Calculations on the (010) surface plane of Mg3VO4 in #65 (outermost layer Mg2O2, subsurface MgVO2, from the bulk band edges) with HSE06 yield a CBM depth below vacuum of -0.3 eV. Calculations on the (111) surface plane of AlCr5Se8 in #216 (outermost layer Cr, subsurface 4 Se, from the bulk band edges) with HSE06 yield a CBM depth below vacuum of 5.8 eV. With HSE12s, we obtain for an atomically thin sheet of GeGaSbSe (remark: doubtful) a CBM depth below vacuum of 3.9 eV. With r2SCAN, we obtain for a film with its surfaces parallel to the (110) planes of Cs2TlVF6 (about 13 Å thick) a CBM depth below vacuum of 3.1 eV. With r2SCAN, we obtain for the (112) surface plane of Mg5SeS4 in #139 (outermost layer MgS, subsurface MgS, MgS and MgS, from the bulk band edges) a CBM depth below vacuum of 2.4 eV. With HSE06, we obtain for the (010) surface plane of LaV3O9 in #11 (outermost layer O, subsurface V, from the bulk band edges) a CBM depth below vacuum of 4.6 eV. Calculations on the (11-20) surface plane of beta-beryllium nitride (outermost layer Be3N2, subsurface Be3N2, from the bulk band edges) with r2SCAN yield a CBM depth below vacuum of 1.7 eV. Calculations on the (110) surface plane of vacancy-ordered double perovskite rubidium hexachloropalladate (outermost layer 2 Cl, subsurface Rb2PdCl2, from the bulk band edges) with HSE06 yield a CBM depth below vacuum of 5.9 eV. With HSE06, we obtain for the (210) surface plane of Mg3CdS4 in #215 (outermost layer a half layer of Mg, subsurface 2 S, from the bulk band edges) a CBM depth below vacuum of 3.2 eV. Calculations on the (010) surface plane of Ag2GeS3 in #14 (9.7 Å film) with TM yield a CBM depth below vacuum of 4.2 eV. Calculations on the (110) surface plane of Ti2RuNiSb2 in #122 (10.6 Å film) with HSE06 yield a CBM depth below vacuum of 3.9 eV. With HSE06, we obtain for the (010) surface plane of Tl2Cu2HfSe4 in #12 (7.7 Å film) a CBM depth below vacuum of 3.8 eV. Calculations on the (110) surface plane of Hg2InSe in #12 (7.8 Å film) with r2SCAN yield a CBM depth below vacuum of 4.0 eV. Calculations on the (100) surface plane of Rb2KFeF6 in #225 (outermost layer F, subsurface 2 Rb, from the bulk band edges) with r2SCAN+U yield a CBM depth below vacuum of 2.7 eV. As measured, SrTe (Fm-3m) has a surface electron affinity of 2.4 eV (temperature dependence of conductivity and thermionic emission). With HSE06, we obtain for the (210) surface plane of B1 strontium telluride (outermost layer a half layer of SrTe, subsurface SrTe, from the bulk band edges) a CBM depth below vacuum of 2.5 eV. With HSE06, we obtain for the (011) surface plane of BaDyCuTe3 in #63 (outermost layer Cu, subsurface Te, from the bulk band edges) (remark: 4f levels left out) a CBM depth below vacuum of 4.2 eV.